DFT results

Crystal  Symmetry  Case  experimental value  Theory  Remark  Result
ordered Ga0.5Al0.5Sb  #115  -  -  PBEsol  -  lowest optical phonon at the zone centre (negative if imaginary) 56.78 cm⁻¹; mean lattice thermal conductivity at 300 K 33.45 W/(m K); lattice thermal conductivity across the c axis at 300 K 34.55 W/(m K); lattice thermal conductivity along the c axis at 300 K 31.27 W/(m K); mean lattice thermal conductivity at 300 K with a single isotope of each element 34.20 W/(m K)
scandium orthoniobate (ScNbO4)  #125  -  -  r2SCAN  -  density 5.19 g/cm³; cohesive energy 6.96 eV/atom
α-strontium monouranate  -  -  -  HSE06  -  calculated least direct gap 3.90 eV
TlEu3O  #221  -  -  r2SCAN  -  magnetic moment 0.00 μB/atom
rutile-type zinc difluoride  -  -  density 4.9 g/cm³ (tetragonal), cohesive energy 3.539 eV per atom  r2SCAN  -  density 4.96 g/cm³; energy above competing phases -2559 meV/atom; cohesive energy 3.67 eV/atom
Ba(OH)Cl  P63mc  -  -  DD-r²SCANH with spin-orbit coupling  -  calculated band gap 8.21 eV
B2 MgAg  Pm-3m  +1.5% biaxial strain in the (001) plane  unstrained MgAg (Pm-3m): resistivity 4.873 μΩ cm  PBEsol  doubtful: the k-mesh, or the interpolation on it, may be too coarse  lowest optical phonon at the zone centre (negative if imaginary) 202.0 cm⁻¹; resistivity from phonons at 300 K (in the basal plane) 3.916 μΩ cm; resistivity from phonons at 300 K (along c) 3.890 μΩ cm; electron-phonon coupling constant λ 0.238; electrons' mean free path at 300 K 24.75 nm
Ga5NiMg  #123  -  -  r2SCAN  -  formation energy -0.15 eV/atom
B1 barium sulphide  -  -  volume 32.58 Å³/atom (diffraction)  PBE  -  volume 33.2 Å³/atom
B3 beryllium sulphide  -  -  -  MS2  -  volume 14.2 Å³/atom
Si3O5(OH)2  C2  -  -  r²SCAN+rVV10  -  volume 11.5 Å³/atom
Lu2BO3F3  #155  -  -  r2SCAN  -  calculated least direct gap 6.64 eV
AlHgS2  #55  -  -  r²SCAN+rVV10  -  density 5.23 g/cm³; energy above competing phases 26 meV/atom; cohesive energy 3.50 eV/atom
NiPd3  R-3m  -  -  r2SCAN  -  formation energy -0.02 eV/atom
zinc germanium dinitride (ZnGeN2)  #166  -3.6% biaxial strain in the (0001) plane, other dimensions held  unstrained ZnGeN2 (Pna21): highest zone-centre phonon 785.9 cm⁻¹ (single crystal, polarized micro-Raman)  PBE  without LO-TO splitting  highest zone-center phonon 657 cm-1
FeNiP  P-62m  -  -  r2SCAN  -  density 7.16 g/cm³; energy above competing phases 8 meV/atom; cohesive energy 4.66 eV/atom; states at Fermi level 0.42 per eV per atom
LaRu4B4  P42/n  -  -  r2SCAN  -  formation energy -0.53 eV/atom
BiRbS2  #166  -  -  r2SCAN  -  density 5.16 g/cm³; energy above competing phases -59 meV/atom; cohesive energy 3.14 eV/atom
Cr4KO8  #87  -  -  r²SCAN+U  -  volume 10.8 Å³/atom
platinum(IV) oxide (PtO2)  #87  -  -  r²SCAN+rVV10  -  volume 13.3 Å³/atom
WC-type tantalum mononitride  -  at 12 GPa  -  MS2  -  density of states within about 0.2 eV of the Fermi level 0.028 states/eV per atom
Nb2BiSmO8  #5  -  -  HSE06  4f levels left out  calculated least direct gap 4.34 eV
Ti3Sr2O8  #12  -  -  r2SCAN  without LO-TO splitting  highest zone-center phonon 694 cm-1
NHF6  #121  -  -  r²SCAN+rVV10  -  formation energy -0.71 eV/atom